DFT results

compound  symmetry  case  experimental value  theory  remark  result
Sc<sub>2</sub>Se<sub>3</sub>  Pnma, orthorhombic  (010)-oriented surface  -  r2SCAN+rVV10  may be polar  γ<sub>surf</sub> 0.87 J m-2
Ag<sub>2</sub>Pd<sub>2</sub>Sr<sub>7</sub>  Imm2, orthorhombic  -  -  r²SCAN  -  electron occupation of the 4d subshell per palladium atom 9.7; centre of gravity of the occupied Pd 4d states with respect to the Fermi energy -2.70 eV; electron occupation of the 4d subshell per silver atom 9.9; centre of gravity of the occupied Ag 4d states with respect to the Fermi energy -5.02 eV
C<sub>14</sub>H<sub>16</sub>CuN<sub>2</sub>O<sub>6</sub>  P2<sub>1</sub>/c, monoclinic  -  -  r2SCAN+rVV10  -  electron DOS mass m<sub>de</sub> 19 m₀; conduction band effective density of states N<sub>c</sub> at 300 K 2.1e+21 per cm³; energy difference from the first conduction band to the next with the same spin 1.02 eV; density of states effective mass of holes 20 m₀; 300 K effective density of valence-band states N<sub>V</sub> 2.2e+21 per cm³; energy separation to the next valence band of the same spin 0.18 eV
WN2  Fd-3m  -  -  r²SCAN  without LO-TO splitting  ω<sub>max</sub>(Γ) 1252 1/cm
AlNi<sub>2</sub>Ca  R-3m, rhombohedral  on the lattice of CaNi2Ga  -  r²SCAN  -  300 K lattice-scattering resistivity in the basal plane 8.549 μΩ-cm; phonon-limited electrical resistivity ρ<sub>c</sub> at 300 K 48.00 μΩ-cm; dimensionless electron–phonon coupling λ<sub>el</sub>-ph 0.306; mean free path of electrons at 300 K 9.028 nm
Bi4Ti3O12  Cc  -  -  r²SCAN  -  rms displacement of Bi along the a axis at 298 K 0.106 Å; rms displacement of Bi along the b axis at 298 K 0.096 Å; u<sub>rms</sub> of Bi along c at 298 K 0.089 Å; rms displacement of Ti along the a axis at 298 K 0.082 Å; rms displacement of Ti along the b axis at 298 K 0.072 Å; u<sub>rms</sub> of Ti along c at 298 K 0.069 Å
In<sub>2</sub>Ag<sub>3</sub>  P-3m1, trigonal  (01-11)-oriented surface  -  r²SCAN  -  vacuum work function 4.01 eV
SrGe<sub>2</sub>As<sub>2</sub>  P4<sub>2</sub>mc, tetragonal  -  -  r2SCAN+rVV10 shifted to the HSE06 gap  -  refractive index for 589 nm light polarised normal to the c axis 4.90; refractive index at 589 nm for light polarized along c 4.14
V5Fe6Zn  Immm  -  -  r²SCAN  -  plasma frequency ω<sub>p</sub> 3.38 eV; √⟨v_F²⟩ 2.49 ×10⁵ m/s; ρ<sub>0λ</sub> product 11.9 ×10⁻¹⁶ Ω m²; plasma frequency along the direction where it is lowest 2.84 eV; largest principal plasma frequency 3.72 eV; resistivity–mean free path product along the best axis 10.3 ×10⁻¹⁶ Ω m²
Ni<sub>3</sub>Sc<sub>2</sub>Si<sub>2</sub>  Pbam, orthorhombic  -  -  r²SCAN  -  L* 78; CIELAB a* (+ red, − green) 1; CIELAB yellow-blue coordinate b* 5; metric chroma C*<sub>ab</sub> 5
orthorhombic Y₂Mn₂CoCuGe₄  C222, #21  -  -  PBEsol  -  N(E) within ~0.2 eV of E<sub>F</sub> 0.787 states/eV per atom; modulus of rigidity (Hill average) 56.77 GPa; Young's modulus (Voigt–Reuss–Hill average) 143.9 GPa; largest local spin magnetic moment μ<sub>spin</sub> 2.767 Bohr magnetons; Poisson's ratio (Hill) 0.267; longitudinal wave speed c<sub>L</sub> in a polycrystal 4.992 km/s
Sn<sub>2</sub>SrTe<sub>3</sub>  P-3m1, trigonal  -  -  HSE06  -  lattice parameter a 4.582 Å; c 11.30 Å; calculated density 5.720 g cm⁻³; avg. NN distance r<sub>NN</sub> 3.228 Å
Na<sub>2</sub>H<sub>4</sub>AlO<sub>4</sub>Cl  P4/nmm, tetragonal  -  -  DD-RSH-CAM  -  theoretical largest spacing between adjacent energy levels near the Fermi level 9.575 eV; theoretical HOMO-LUMO energy gap ΔE<sub>HL</sub> 9.575 eV
sinoite (Si<sub>2</sub>ON<sub>2</sub>)  -  -  -  AFQMC on cohesion (with the RPA's size correction)  -  AFQMC atomization energy per atom 6.23 eV/atom; relative correlation contribution to the cohesive energy 34 %
NbSbO4  Pc  -  NbSbO4 (Pna21): volume 13.47 Å³/atom (diffraction)  r2SCANh  -  mean atomic volume 13.6 Å^3/atom
double perovskite MoFeSr<sub>2</sub>O<sub>6</sub>  I4/m, tetragonal  -  MoFeSr2O6 (I4/mmm): volume 12.28 Å³/atom (diffraction)  r2SCAN+U  -  mean atomic volume 12.3 Å^3/atom
YOBr  P4/nmm, tetragonal  -  -  GW (G0W0 from r2SCAN)  -  theoretical direct gap E<sub>g</sub>,dir 6.688 eV
PdRhSi<sub>2</sub>  Pmc2<sub>1</sub>, orthorhombic  -  -  r²SCAN  -  R(450 nm) 48 %; R(550 nm) 44 %; R(633 nm) 43 %; R(650 nm) 44 %
C<sub>6</sub>H<sub>8</sub>ClNO  P2<sub>1</sub>/c, monoclinic  -  -  HSE06  -  theoretical band gap 4.35 eV
MnSr<sub>2</sub>O<sub>2</sub>Cl<sub>2</sub>  I4/mmm, tetragonal  -  -  r2SCAN+rVV10  -  lowest zone-center optical phonon frequency (negative if imaginary) 91.27 1/cm
SnAg<sub>2</sub>Se<sub>3</sub>  Fdd2, orthorhombic  -  -  r2SCAN+rVV10  -  elastic stiffness C11 47.4 GPa; elastic stiffness C12 30.3 GPa; elastic stiffness C13 37.1 GPa; elastic stiffness C22 65.3 GPa; elastic stiffness C23 36.8 GPa; elastic stiffness C33 43.3 GPa
CdHgZn2S4  R3m  -  -  r²SCAN  -  m<sub>e</sub>* 0.14 m₀
Na3TeF  Pm-3m  -1.6% biaxial strain in the (001) plane  -  HSE06  -  lowest zone-center optical phonon frequency (negative if imaginary) 109.9 1/cm
Sn<sub>0.242</sub>Ti<sub>0.758</sub>Se<sub>2</sub>  P-3m1, trigonal  random-alloy phase  -  HSE06  -  theoretical band gap 0.50 eV